First-principles data

compound & space group & functional & result & measured \\
\hline
CaAl2SiO4(OH)4 & I41/a & DFT-r2SCAN & pressure coefficient of the band gap dE_g/dP 68.9 meV/GPa; theoretical derivative of the band gap with respect to ln V -7.01 eV; theoretical direct band gap deformation potential ∂E$_{g}$,dir/∂ln V -7.34 eV; K 102 GPa & - \\
junitoite (CaZn$_{2}$Si$_{2}$O$_{7}$·H$_{2}$O) & - & DFT-r2SCAN & pressure coefficient of the band gap dE_g/dP 48.7 meV/GPa; theoretical derivative of the band gap with respect to ln V -4.92 eV; theoretical direct band gap deformation potential ∂E$_{g}$,dir/∂ln V -5.04 eV; K 101 GPa & - \\
Pb$_{5}$V$_{3}$O$_{12}$Cl & #176 & DFT-r2SCAN & pressure coefficient of the band gap dE_g/dP -61.7 meV/GPa; theoretical derivative of the band gap with respect to ln V 3.04 eV; theoretical direct band gap deformation potential ∂E$_{g}$,dir/∂ln V 3.91 eV; K 49.2 GPa & - \\
10H-SiC & P3m1 & DFT-r2SCAN & pressure coefficient of the band gap dE_g/dP 0.4 meV/GPa; theoretical derivative of the band gap with respect to ln V -0.09 eV; theoretical direct band gap deformation potential ∂E$_{g}$,dir/∂ln V -0.33 eV; K 228 GPa & SiC (3C, F-43m): pressure slope of the gap -4 meV/GPa (indirect gap, initial slope at zero pressure, corrected for TO(X) phonon shift, optical absorption); SiC (zinc blende (3C, beta), F-43m): bulk modulus 225 GPa (quoted earlier experiment) \\
sodium tin chloride NaSn$_{2}$Cl$_{5}$ & #58 & r²SCAN+rVV10 & pressure coefficient of the band gap dE_g/dP -143 meV/GPa; theoretical derivative of the band gap with respect to ln V 2.54 eV; theoretical direct band gap deformation potential ∂E$_{g}$,dir/∂ln V 2.54 eV; K 17.7 GPa & - \\
potassium bismuth selenide K$_{3}$BiSe$_{3}$ & #198 & r²SCAN+rVV10 & pressure coefficient of the band gap dE_g/dP -18.1 meV/GPa; theoretical derivative of the band gap with respect to ln V 0.30 eV; theoretical direct band gap deformation potential ∂E$_{g}$,dir/∂ln V 0.26 eV; K 16.7 GPa & - \\
indium tin iodide InSn$_{2}$I$_{5}$ & #140 & r²SCAN+rVV10 & pressure coefficient of the band gap dE_g/dP -92.6 meV/GPa; theoretical derivative of the band gap with respect to ln V 1.52 eV; theoretical direct band gap deformation potential ∂E$_{g}$,dir/∂ln V 1.38 eV; K 16.4 GPa & - \\
C$_{11}$H$_{6}$O$_{4}$ & #2 & r²SCAN+rVV10 & pressure coefficient of the band gap dE_g/dP -80.6 meV/GPa; theoretical derivative of the band gap with respect to ln V 1.16 eV; theoretical direct band gap deformation potential ∂E$_{g}$,dir/∂ln V 0.82 eV; K 14.5 GPa & - \\
strontium beryllium nitride SrBe$_{2}$N$_{2}$ & #140 & DFT-r2SCAN & pressure coefficient of the band gap dE_g/dP 52.2 meV/GPa; theoretical derivative of the band gap with respect to ln V -5.10 eV; theoretical direct band gap deformation potential ∂E$_{g}$,dir/∂ln V -4.79 eV; K 97.7 GPa & - \\
Fe(AsF$_{3}$)$_{2}$(AsF$_{6}$)$_{2}$ & #14 & r²SCAN+U+rVV10 & pressure coefficient of the band gap dE_g/dP -72.4 meV/GPa; theoretical derivative of the band gap with respect to ln V 1.35 eV; theoretical direct band gap deformation potential ∂E$_{g}$,dir/∂ln V 1.33 eV; relative change in magnetic moment per unit volumetric strain, (dM/M)/(dV/V) 0.00; K 18.6 GPa & - \\
C$_{10}$H$_{10}$CuN$_{6}$O$_{6}$ & #2 & r²SCAN+rVV10 & pressure coefficient of the band gap dE_g/dP 20.7 meV/GPa; theoretical derivative of the band gap with respect to ln V -0.27 eV; theoretical direct band gap deformation potential ∂E$_{g}$,dir/∂ln V 1.30 eV; K 12.9 GPa & - \\
barium strontium tungsten oxide Ba$_{2}$SrWO$_{6}$ & #14 & DFT-r2SCAN & pressure coefficient of the band gap dE_g/dP 4.5 meV/GPa; theoretical derivative of the band gap with respect to ln V -0.51 eV; theoretical direct band gap deformation potential ∂E$_{g}$,dir/∂ln V -1.84 eV; K 113 GPa & - \\